HSE06 hybrid DFT predicts that Pb2LaUS6 (R3, #146) has a calculated band gap Eg of 2.2 eV. r2SCAN+rVV10 predicts that MgCd4Se5 (I-4) has a calculated band gap Eg of 1.4 eV. In the lab, bulk TaNi2Al (Heusler, Fm-3m) shows a band gap of 0 eV (a metal, no gap). r2SCAN meta-GGA predicts that the Heusler TaNi2Al(110) surface (10.5 Å thick) has a calculated band gap Eg of 0.0 eV. r2SCAN+rVV10 gives LaNiAs2 (P4/nmm, #129) a calculated band gap Eg of 0.0 eV. When Bi2S3 (Pnma) is measured, the band gap is 1.3 eV (orthorhombic). an optimally tuned hybrid with spin-orbit coupling predicts that bismuthinite (Bi2S3) (Pnma) (on the r2SCAN+rVV10 structure) has a calculated band gap Eg of 1.4 eV. r2SCAN+rVV10 gives Sc2SnO5 (Cc, #9) a calculated band gap Eg of 4.4 eV. r2SCAN meta-GGA predicts that MnFeCo2 (P4/mmm, #123) has a calculated band gap Eg of 0.0 eV. HSE06 hybrid DFT predicts that KPdZrF7 (Pnna) has a calculated band gap Eg of 4.0 eV. rev-vdW-DF2 predicts that In2BiSe (R-3m, #166) has a calculated band gap Eg of 0.0 eV. HSE06 hybrid DFT gives KEu(SeO3)2 (C2/c, #15) a calculated band gap Eg of 2.4 eV. r2SCAN+D4 predicts that Ga2Al3P4As (Imm2, #44) has a calculated band gap Eg of 1.8 eV. In the lab, Al2O3 (α, R-3c) shows a band gap of 8.8 eV (direct). r2SCAN meta-GGA predicts that Al2O3 (Pm, #6) has a calculated band gap Eg of 5.2 eV. r2SCAN meta-GGA predicts that γ2-Mn5Al8 (R3m, #160) has a calculated band gap Eg of 0.0 eV. HSE12s gives Ca2SiAl (Cmcm, #63) (in the Ca2GaAl lattice) a calculated band gap Eg of 0.0 eV. HISS predicts that SrAg2P2 (I4/mmm, #139) (in the SrPd2P2 lattice) has a calculated band gap Eg of 0.0 eV. revM11 gives Cu4ZrSnTe6 (Cm) a calculated band gap Eg of 4.5 eV. HSE06 hybrid DFT gives Sr2Y (R-3m, #166) (in the Sr2Ca lattice) a calculated band gap Eg of 0.0 eV. HSE06 hybrid DFT predicts that Mg2Cr2O7 (C2/m) has a calculated band gap Eg of 1.0 eV. r2SCAN+rVV10 gives LiAg2Br3 (Cc, #9) a calculated band gap Eg of 2.3 eV. r2SCAN meta-GGA predicts that Y3Ga5Al6 (Pmmn, #59) has a calculated band gap Eg of 0.0 eV. r2SCAN meta-GGA predicts that V6MnAl (Amm2) has a calculated band gap Eg of 0.0 eV. Experimentally, unstrained SiSe2 (phase not stated) has a band gap of 2.4 eV. SCAN0 predicts that SiSe2 (P-3m1, #164) (ε = -3% along [11-20], all other strain components zero) has a calculated band gap Eg of 1.7 eV. When unstrained Hf3N4 (I-43d) is measured, the band gap is 1.8 eV (at an unstated temperature, by x-ray absorption and emission). GW (G0W0 from PBEsol) gives c-Hf3N4 (+1.5% equibiaxial strain in (110)) a calculated band gap Eg of 1.6 eV. r2SCAN meta-GGA predicts that Li3P7 (P2_12_12_1, #19) has a calculated band gap Eg of 2.1 eV. r2SCAN+rVV10 gives Sc2Sn3N4 (Pmm2) a calculated band gap Eg of 0.0 eV. sX-LDA predicts that AlGaTeSe4 (I-4, #82) has a calculated band gap Eg of 2.0 eV. As measured, Zr3N4 (cubic (c-Zr3N4), I-43d) has a band gap of 1.6 eV. HSE06 hybrid DFT gives Zr3N4 (C2/m, #12) a calculated band gap Eg of 1.7 eV. HSE06 hybrid DFT gives Co3CuAl2 (P4mm, #99) (+3% biaxial strain parallel to (001), zero out-of-plane strain) a calculated band gap Eg of 0.0 eV. HSE06 hybrid DFT predicts that Ba6Sb(BO3)3 (I4/mcm, #140) has a calculated band gap Eg of 0.0 eV. HSE06 hybrid DFT predicts that C18H14AuCl2PS (P-1, #2) has a calculated band gap Eg of 3.5 eV. HSE06 hybrid DFT predicts that Ba2Np2O7 (Imma, #74) has a calculated band gap Eg of 2.5 eV. r2SCAN meta-GGA predicts that CaMgO2 (Pmmn, #59) has a calculated band gap Eg of 5.1 eV.